{"formula": "ZrRuB4", "sg": "Pbam, No. 55", "xc": "r²SCAN", "imaginary part of the interband dielectric function at 0.5 eV": 60, "imaginary part of the interband dielectric function at 0.75 eV": 39, "imaginary part of the interband dielectric function at 1 eV": 35, "imaginary part of the interband dielectric function at 1.25 eV": 27, "imaginary part of the interband dielectric function at 1.5 eV": 22, "imaginary part of the interband dielectric function at 2 eV": 20}
{"formula": "AlxGa1−xN (x = 0.1875)/InxGa1−xN (x = 0.25) heterostructure grown on GaN(10−10)", "xc": "HSE06 with spin–orbit coupling", "remark": "this method failed a lab check: barrier for holes", "VBO (Al0.1875Ga0.8125N − In0.25Ga0.75N) [eV]": -0.313}
{"formula": "Sc2ZrMoN4", "sg": "P2/c, No. 13", "xc": "r²SCAN", "crystal density [g/cc]": 6.21, "cohesive energy per atom [eV per atom]": 6.53, "DOS(EF) [per eV per atom]": 0.182}
{"formula": "CoCu4In", "sg": "F-43m, No. 216", "case": "under biaxial strain of +1.6% in the (001) plane, other dimensions fixed", "xc": "mBEEF", "remark": "doubtful: the cells may be in different spin or electronic states, so their differences needn't come from the stated change", "DOS within ~0.2 eV of EF [states/eV per atom]": 0.802, "electron spin polarization in an energy window around EF [%]": -51.69, "maximum spin magnetic moment on a single atom [Bohr magnetons]": 2.111}
{"formula": "Mg2AsI6Br", "sg": "P-3, No. 147", "case": "(01-13) surface", "xc": "r²SCAN", "surface energy per unit area [J m-2]": 0.1}
{"formula": "Y2ZnTe", "sg": "Cmcm, No. 63", "xc": "r²SCAN, from the Fermi surface", "average plasma frequency ωp [eV]": 2.78}
{"formula": "RbBrF2", "sg": "R-3m, No. 166", "xc": "vdW-DF-cx", "formation enthalpy [eV per atom]": -2.2}
{"formula": "RbTlNpSe3", "sg": "P21/m", "xc": "r²SCAN+rVV10", "me* along b [m₀]": 5.9}
{"formula": "MoxW1−xS2 (x = 0.897)", "sg": "R3m, No. 160", "case": "random substitutional alloy", "xc": "r²SCAN+rVV10", "volume [Å³ per atom]": 18}
{"formula": "Ba3Ag2Sn2", "sg": "C2/m, No. 12", "xc": "r²SCAN", "bare Drude plasma energy [eV]": 2.34, "lowest principal unscreened plasma frequency [eV]": 1.22, "lowest plasmon excitation energy [eV]": 9.67, "absorptance averaged over the solar spectrum in the opaque limit [%]": 56, "daylight transmission at 10 nm thickness [%]": 33, "width of the hyperbolic frequency range [eV]": 0.16}
{"formula": "Hf3Pd12Al", "sg": "P4/mmm, No. 123", "xc": "r²SCAN", "bare Drude plasma energy [eV]": 2.59, "lowest principal unscreened plasma frequency [eV]": 1.76, "lowest plasmon excitation energy [eV]": 9.66, "absorptance averaged over the solar spectrum in the opaque limit [%]": 45, "daylight transmission at 10 nm thickness [%]": 10, "width of the hyperbolic frequency range [eV]": 0.00}
{"formula": "KNaNp2Br8", "sg": "P-1, No. 2", "xc": "r²SCAN+U", "nearest-neighbour Np–Br distance [angstrom]": 2.86, "nearest-neighbour Na–Br distance [angstrom]": 2.93, "nearest-neighbour K–Br distance [angstrom]": 3.18}
{"formula": "AgCr5S8", "sg": "P21/m, No. 11", "xc": "r²SCAN", "average QTAIM charge of Ag [e]": 0.51, "average QTAIM charge of Cr [e]": 1.39, "average QTAIM charge of S [e]": -0.93}
{"formula": "ThAu2P2", "sg": "P-3m1, No. 164", "xc": "HSE06", "computed smallest direct gap [eV]": 1.06, "bandgap calculated with spin–orbit coupling (SOC) [eV]": 0.42, "computed Eg^dir (with SOC) [eV]": 0.94}
{"formula": "Ba3GeCl2", "sg": "C2/m", "xc": "r²SCANh", "volume [Å³ per atom]": 37}
{"formula": "PdO2", "sg": "R-3m, No. 166", "xc": "r²SCAN+rVV10", "E_above_hull [meV/atom]": 34, "cohesive energy per atom [eV per atom]": 3.85, "crystal density [g/cc]": 6.72, "experimental value": "PdO2 (rutile, P42/mnm): density = 7.44 g/cm³ (powder, pycnometric)"}
{"formula": "Li2VF6", "sg": "P42/mnm", "xc": "r²SCAN+U", "Curie–Weiss θ [K]": 0.66}
{"formula": "Ca2Pb", "sg": "Pnma", "case": "C on Pb's site, in the growth that favours it most", "xc": "r²SCAN with HSE06 band edges", "defect formation energy E^f for a mid-gap Fermi level [eV]": 2.03}
{"formula": "Zr7Co2Pt2", "sg": "Imm2, No. 44", "xc": "r²SCAN", "imaginary part of the interband dielectric function at 0.5 eV": 100, "imaginary part of the interband dielectric function at 0.75 eV": 60, "imaginary part of the interband dielectric function at 1 eV": 44, "imaginary part of the interband dielectric function at 1.25 eV": 37, "imaginary part of the interband dielectric function at 1.5 eV": 30, "imaginary part of the interband dielectric function at 2 eV": 22}
{"formula": "Te", "sg": "R-3m, No. 166", "xc": "r²SCAN+rVV10", "volume [Å³ per atom]": 32, "experimental value": "Te (P3121): volume = 34.00 Å³/atom (diffraction)"}
{"formula": "TiTa5Nb6", "sg": "Immm, No. 71", "xc": "r²SCAN", "formation enthalpy [eV per atom]": 0.0}
{"formula": "Sr2Ag2Ge", "sg": "C2/c", "xc": "r²SCAN", "absorption cross section per unit volume of a small sphere in water from 400 to 700 nm [μm²/μm³]": 23, "absorption cross section per unit volume of a small sphere in water from 700 to 1350 nm [μm²/μm³]": 5.1}
{"formula": "KAgZrSe3", "sg": "P21/m, No. 11", "xc": "r²SCAN+rVV10 shifted to the HSE06 gap", "computed onset–gap separation (E_onset − E_gap) [eV]": 0.49, "direct-transition absorption onset at α = 10 × 10⁴ cm⁻¹ [eV]": 2.53, "coefficient of direct absorption for 589 nm light [per μm]": 5.7, "η_max of an ideal 0.5 μm thick solar cell (direct transitions only) [%]": 19.5}
{"formula": "Ti3FeRh2", "sg": "P4/mmm, No. 123", "case": "cell parameters taken from Zr3FeRh2", "xc": "PBEsol+SOC", "DOS within ~0.2 eV of EF [states/eV per atom]": 1.105, "maximum spin magnetic moment on a single atom [Bohr magnetons]": 1.690, "maximum absolute site-resolved orbital moment m_orb [Bohr magnetons]": 0.037}
{"formula": "TiP3O9", "sg": "Cc", "xc": "r²SCAN+U", "magnetization M [μB per atom]": 0.1}
{"formula": "Y2Pt2In", "sg": "P4/mbm, No. 127", "xc": "PBEsol with spin–orbit coupling", "energy below which phonons contribute half of the electrical resistivity at 77 K [meV]": 8.7}
{"formula": "Y5Ag4In", "sg": "P4/mmm", "xc": "r²SCAN", "orbital-resolved DOS at EF for Y 4d (eV⁻¹ per Y atom)": 0.91, "orbital-resolved DOS at EF for Ag 4d (eV⁻¹ per Ag atom)": 0.063, "orbital-resolved DOS at EF for In 5s (eV⁻¹ per In atom)": 0.021, "orbital-resolved DOS at EF for In 5p (eV⁻¹ per In atom)": 0.38}
{"formula": "Ca4ZnO5", "sg": "I4, No. 79", "case": "+3.6% [001]/[110] shear strain", "xc": "HSE06", "mean nearest-neighbour (NN) spacing [angstrom]": 2.241, "shortest bond length from Zn to its first coordination sphere [angstrom]": 2.049, "first-shell Zn bond distance (max.) [angstrom]": 2.279}
{"formula": "RhPtGe2", "sg": "Pmn21, No. 31", "case": "(100) surface, d_slab = 9.1 Å", "xc": "mBEEF", "remark": "doubtful: it includes the strain energy of another functional's geometry", "surface energy per unit area [J m-2]": 1.6}
{"formula": "Sr3InGaSi2", "sg": "Imm2, No. 44", "xc": "r²SCAN", "number of electrons in occupied 5s states per In atom": 1.2, "occupied In 5s band center relative to the Fermi level [eV]": -6.19, "number of electrons in occupied 5p states per In atom": 2.5, "occupied In 5p band center relative to the Fermi level [eV]": -2.65, "number of electrons in occupied 4s states per Ga atom": 1.2, "occupied Ga 4s band center relative to the Fermi level [eV]": -6.91}
{"formula": "C13H15N3O3", "sg": "Cc, No. 9", "xc": "r²SCAN+rVV10", "E_above_hull [meV/atom]": 141, "cohesive energy per atom [eV per atom]": 4.93, "crystal density [g/cc]": 1.49}
{"formula": "MgZrNi2Sb2", "sg": "I-42d, No. 122", "case": "temp. 300 K", "xc": "r²SCAN", "frequency at 50% cumulative lattice thermal conductivity for 100 nm grains [1/cm]": 83, "frequency at 90% cumulative lattice thermal conductivity for 100 nm grains [1/cm]": 153}